Computed values

crystal & space group & system & functional & result & observed \\
\hline
tetragonal Ga₂NiCuCa & I4̄m2 & - & HSE06 & lowest optical phonon at the zone centre (negative if imaginary) 39.88 cm⁻¹ & - \\
trigonal Mo₆NbTaTi & P312 & +1.5% biaxial strain parallel to (0001) & r2SCAN & density of states within about 0.2 eV of the Fermi level 0.722 states/eV per atom; energy relative to the unstrained cell 5.923 meV/atom; mean in-plane stress, positive in tension 3.946 GPa & - \\
orthorhombic Sn₂La₆Ge & Amm2 & - & r2SCAN & states at the Fermi level per eV per atom of its element (La 5d) 0.79; states at the Fermi level per eV per atom of its element (La 4f) 0.084; states at the Fermi level per eV per atom of its element (Sn 5s) 0.007; states at the Fermi level per eV per atom of its element (Sn 5p) 0.21; states at the Fermi level per eV per atom of its element (Ge 4s) 0.019; states at the Fermi level per eV per atom of its element (Ge 4p) 0.21 & - \\
rhombohedral ZnSiAs₂ & R3m & - & optB88-vdW & lowest optical phonon at the zone centre (negative if imaginary) 62.68 cm⁻¹ & - \\
monoclinic Ca₄PAsI₂ & P2/m & - & HSE06 & hole mass (harmonic mean over directions) 0.662 m_e; shear modulus (Hill average) 21.12 GPa; Young's modulus (Hill average) 52.38 GPa; Poisson's ratio (Hill average) 0.240; longitudinal speed of sound in a polycrystal 4.182 km/s; transverse speed of sound in a polycrystal 2.445 km/s & - \\
monoclinic AlCl₃ & C2/m & - & r²SCAN+rVV10 & calculated band gap 5.77 eV & - \\
rhombohedral As₈Te₃ & R3̄m & - & r²SCAN+rVV10 & resistivity times mean free path along worst axis 163 ×10⁻¹⁶ Ω m² & - \\
Ba3Zn6Si4TeO20 & C2/m & - & r2SCAN & mean Bader basin volume (Ba) 24.7 Å³; mean Bader basin volume (Zn) 10.1 Å³; mean Bader basin volume (Si) 2.9 Å³; mean Bader basin volume (Te) 8.3 Å³; mean Bader basin volume (O) 14.8 Å³ & - \\
AgNO3 & R3m & - & r²SCANh & volume 12.2 Å³ per atom & AgNO3 (Pbca): volume 12.97 Å³/atom (diffraction) \\
rhombohedral InAsF₆ & R3̄ & - & r2SCAN & rms displacement at 298 K (In, c) 0.225 Å; rms displacement at 298 K (In, perpendicular to c) 0.253 Å; rms displacement at 298 K (As, c) 0.195 Å; rms displacement at 298 K (As, perpendicular to c) 0.144 Å; rms displacement at 298 K (F, c) 0.256 Å; rms displacement at 298 K (F, perpendicular to c) 0.199 Å & - \\
tetragonal MnLa₂O₂Se₂ & P4̄m2 & - & r2SCAN & mean electron mass 0.97 electron masses & - \\
AlNbO4 & F-43m & at 2 GPa & r2SCAN & lowest optical phonon at the zone centre (negative if imaginary) -68.46 cm⁻¹; mean electronic relative permittivity 2.224; long-wavelength refractive index (mean over directions) 1.491; birefringence (extraordinary less ordinary index) 0.000 & - \\
corundum-type Ta₂Mg₄O₉ & - & - & r2SCAN & specific heat at 300 K 0.466 J/(g K) & - \\
rhombohedral K₂AtBr & R3̄m & - & r²SCAN+rVV10 & mean Bader charge (K) 0.83 e; mean Bader charge (At) -0.80 e; mean Bader charge (Br) -0.85 e & - \\
hexagonal In₂FeCuO₅ & P6̄m2 & - & r²SCAN+U+rVV10 & gain of a spin spiral over the lowest collinear order 13.7 meV per magnetic atom; twist of the spin spiral 739 ° per nm; period of the spin spiral 5 Å; angle from collinear of the spiral's nearest spins that turn 60 ° & - \\
rhombohedral CdTl₂O₂ & R3̄m & - & r2SCAN & energy of formation -0.89 eV per atom & - \\